TiVBr4F2 in P2/c / r2SCAN+U+rVV10 / volume: 23.0 Å³/atom
NaCl-type barium telluride, +0.75% [110] uniaxial strain / rSCAN / volume: 44.4 Å³/atom; vs experimental value: unstrained BaTe (Fm-3m): volume = 42.62 Å³/atom (diffraction)
shandite-type Rh3Pb2S2 / r²SCAN / volume: 19.0 Å³/atom
B2P2O7F2 in P21212 / r²SCAN / volume: 13.1 Å³/atom
NaBaHfBiO6 in F-43m / MACE-MPA-0 (machine-learned potential) / volume: 14.8 Å³/atom
HoCoIn5 in P4/mmm / r²SCAN / volume: 21.8 Å³/atom; vs experimental value: volume = 21.89 Å³/atom (diffraction)
SrAlGeH in P3m1 / SevenNet-0 (machine-learned potential) / volume: 19.9 Å³/atom
Cs2NaTiBr6 in Fm-3m / r2SCAN+rVV10 / volume: 32.2 Å³/atom
ordered Ga0.25Al0.75N in P-4m2, +3% [001] uniaxial strain / PBE+D3(BJ) / volume: 10.8 Å³/atom
fluorite-type lutetium dihydride / r²SCAN / volume: 10.4 Å³/atom; vs experimental value: volume = 10.62 Å³/atom (diffraction)
BiSbO3 in P41 / PBEsol / volume: 15.4 Å³/atom
CaBr4 in R-3m / r2SCAN+rVV10 / volume: 36.9 Å³/atom
AlB2-type NbB2 in P6/mmm, -1% biaxial strain in the (11-20) plane / r²SCAN / volume: 9.1 Å³/atom
CsCl-type TiRu / PBEsol / volume: 14.1 Å³/atom; vs experimental value: volume = 14.42 Å³/atom (diffraction)
PbBr2 in Fm-3m / r²SCAN / volume: 33.4 Å³/atom; vs experimental value: PbBr2 (Pnma): volume = 30.34 Å³/atom (diffraction)
rock-salt yttrium monoselenide / r²SCAN / volume: 23.9 Å³/atom; vs experimental value: volume = 23.76 Å³/atom (diffraction)
RhAgCu2 in P3m1 / PBE / volume: 14.1 Å³/atom
Na3TlAg2O6 in C2/m / r2SCAN+rVV10 / volume: 12.8 Å³/atom
CrV3Se4 in P2/m / r²SCAN / volume: 18.5 Å³/atom
MnFe2Pt3Ni6 in Pmm2 / PBEsol / volume: 12.0 Å³/atom
LaNd3Fe4O12 in Pm / r2SCAN+U / volume: 12.0 Å³/atom
TiTc2Al in Fm-3m / r²SCAN / volume: 14.3 Å³/atom
fcc lead / r²SCAN / volume: 31.3 Å³/atom; vs experimental value: volume = 30.32 Å³/atom (diffraction)
AgAl3 in P4/mmm / PET-OMAD-S (machine-learned potential) / volume: 16.1 Å³/atom